Calculated properties

Q: What does CHGNet 0.3.0 (machine-learned potential) give for IrRu3 (#44)?
A: The mean atomic volume is 14.1 Å3/atom.

Q: What does HSE06 give for Ba2ZnWO6 (Fm-3m) (remark: without LO-TO splitting)?
A: The highest phonon wavenumber at q = 0 (without LO–TO splitting) is 837 cm⁻¹.
In experiments on it, the highest zone-centre phonon is 822 cm⁻¹ (powder, Raman).

Task: estimate the PBE result for CsAlS2 (P4222).
Answer: net spin moment 0.00 μB per atom

Q: What does r2SCAN+U give for CrO4Sb (#65)?
A: The ΔHf is -1.99 eV/atom.

Task: estimate the r2SCAN result for FHSr (#189).
Answer: ΔHf -2.41 eV/atom

Task: estimate the PBEsol result for CSiW2 (#187).
Answer: K0 301 GPa

Task: estimate the r2SCAN with spin-orbit coupling result for KNbO2 (P-6m2).
Answer: VBM spin splitting (r2SCAN) 0.000 meV, Rashba spin-orbit coupling strength at the top of the valence band in r2SCAN 0.00 eV Å, CBM spin splitting (r2SCAN) 3 meV and valley splitting energy at the top of the valence band with the r2SCAN meta-GGA 0.000 meV

Task: estimate the r2SCAN result for Pb3Pt2 (#194).
Answer: calculated band gap 0.00 eV